Benchmark for monoclinic ZrO2 (P21/c)

Highest zone-center phonon (calculated without LO-TO splitting): calculated: PBEsol 738 cm⁻¹; r2SCAN 748 cm⁻¹; PET-OMAD-S (machine-learned potential) 725.5 cm⁻¹; PBE0 759 cm⁻¹; r2SCAN+rVV10 749 cm⁻¹; HSE06 758 cm⁻¹; PET-OMat-S (machine-learned potential) 719.1 cm⁻¹; PBE 721.6 cm⁻¹; MACE-MPA-0 (machine-learned potential) 683.4 cm⁻¹; SevenNet-0 (machine-learned potential) 688.6 cm⁻¹; r2SCANh 758 cm⁻¹ | expt.: 753 cm⁻¹ (monoclinic, powder, Raman spectroscopy); 757 cm⁻¹ (monoclinic, highest Raman-active mode, Raman spectroscopy)
Entropy at 300 K: calculated: PET-OMAD-S (machine-learned potential) 51.3 J/(K mol ZrO2); r2SCAN 49.62 J/(K mol ZrO2); PBEsol 50.25 J/(K mol ZrO2) | expt.: 50.4 J/(mol K) (standard entropy, baddeleyite); 50.36 J/(mol K) (standard entropy, α, 298 K); 12.12 cal/(mol K) (standard entropy, baddeleyite, 298.15 K)
Poisson's ratio: calculated: r2SCAN 0.29; BEEF-vdW 0.301; PBE 0.302; PBEsol 0.284; PBE0 0.3; vdW-DF3-opt2 0.275; optB86b-vdW 0.269; LDA 0.262; HSE06+D3 0.26; rev-vdW-DF2 0.277; HSE06 0.3; revPBE+D3 0.259; r2SCAN+D4 0.281; PET-OMat-S (machine-learned potential) 0.311 | expt.: 0.3 (monoclinic, ceramic)
Cohesive energy: calculated: AFQMC on cohesion (with the RPA's size correction) 7.67 eV/atom; r2SCAN 7.53 eV/atom; r2SCAN+rVV10 7.69 eV/atom; diffusion Monte Carlo on cohesion (with LDA's fixed nodes) 7.69 eV/atom; the RPA on formation and cohesion (on r2SCAN's orbitals) 7.31 eV/atom; PBE 7.57 eV/atom | expt.: 7.59 eV per atom (atomization enthalpy at 298 K, from measured heats, thermochemical cycle); 7.562 eV per atom (monoclinic, 0 K); 7.63 eV per atom (monoclinic, atomization enthalpy at 298 K, thermochemical cycle)
Thermal expansion at 300 K: calculated: PET-OMAD-S (machine-learned potential) 5.253 10⁻⁶/K; r2SCAN 6.1 10⁻⁶/K; PBEsol 5.616 10⁻⁶/K; first-order quasi-harmonic phonons in HSE06 (with r2SCAN's k-mesh correction) 6 10⁻⁶/K; fully quasi-harmonic phonons in HSE06 (with r2SCAN's k-mesh correction) 6.1 10⁻⁶/K; r2SCAN, quasi-harmonic to first order 6.1 10⁻⁶/K | expt.: 8.4 10⁻⁶/K (baddeleyite, mean coefficient on heating, labelled alpha-1000; bulk linear, not along one axis); 8 10⁻⁶/K (monoclinic, approximate)
Static dielectric constant: calculated: HSE06 19.2; r2SCAN+rVV10 19.8; PBEsol 20.33; r2SCAN 20.07; r2SCANh 19.3; PBE0 19.2 | expt.: 25 (monoclinic)
Formation energy: calculated: BEEF-vdW -3.489 eV/atom; vdW-DF3-opt2 -3.674 eV/atom; PBE -3.439 eV/atom; MACE-MPA-0+D3(BJ) (machine-learned potential) -3.587 eV/atom; r2SCAN0 -3.83 eV/atom; revTPSS -3.472 eV/atom; vdW-DF-C09 -3.764 eV/atom; PBE0 -3.617 eV/atom; vdW-DF-cx -3.68 eV/atom; r2SCAN -3.742 eV/atom; HSE06 -3.599 eV/atom; revPBE+D3 -3.382 eV/atom; SCAN -3.786 eV/atom; PBEsol -3.552 eV/atom | expt.: -1097.5 kJ/mol, or -3.7915 eV/atom (formation enthalpy, baddeleyite, 298.15 K); -1100.6 kJ/mol, or -3.8022 eV/atom (formation enthalpy, baddeleyite, 298 K); -1097.5 kJ/mol, or -3.7915 eV/atom (formation enthalpy, α, 298 K)
Young's modulus: calculated: revPBE+D3 220 GPa; PBEsol 232.8 GPa; B3LYP 243 GPa; PBE0 249 GPa; PBE+D3 223 GPa; LAK 229 GPa; BEEF-vdW 215 GPa; LDA 236.2 GPa; RPBE 207 GPa; revPBE 212 GPa; r2SCAN 237 GPa; revTPSS 228 GPa; PBE 223 GPa; HSE06 249 GPa | expt.: 250 GPa (monoclinic); 245 GPa (monoclinic); 240 GPa (monoclinic, ceramic)
Volume: calculated: SCAN 11.79 Å³/atom; rigid-ion Morse (force field) 11.8 Å³/atom; PBE+D3 11.79 Å³/atom; PET-MAD-S 1.6+D3(BJ) (machine-learned potential) 11.68 Å³/atom; SevenNet-0 (machine-learned potential) 12.22 Å³/atom; vdW-DF-cx 11.63 Å³/atom; PBE 12.02 Å³/atom; HSE06 11.71 Å³/atom; PBE0 11.71 Å³/atom; vdW-DF2 12.6 Å³/atom; SevenNet-l3i5 (machine-learned potential) 12.24 Å³/atom; r2SCAN 11.81 Å³/atom; LAK 12.16 Å³/atom; CHGNet 0.3.0 (machine-learned potential) 12.25 Å³/atom | expt.: 11.70 Å³/atom (diffraction); 11.72 Å³/atom (diffraction)
Direct gap: calculated: PBE0 6.07 eV; LDA 3.59 eV; HSEsol 5.22 eV; r2SCAN 4.20 eV; HISS 6.17 eV; PBE 3.70 eV; PBEsol 3.63 eV; GW (G0W0@r2SCAN) 5.36 eV; HSE06@PBE 5.63 eV; GLLB-SC 6.69 eV; mBJ 4.67 eV; GW (G0W0@HSE06) 5.71 eV; GW (G0W0@PBEsol) 5.25 eV; r2SCAN+D3 4.22 eV | expt.: 5.3 eV (smallest direct gap, monoclinic, electron energy loss spectroscopy)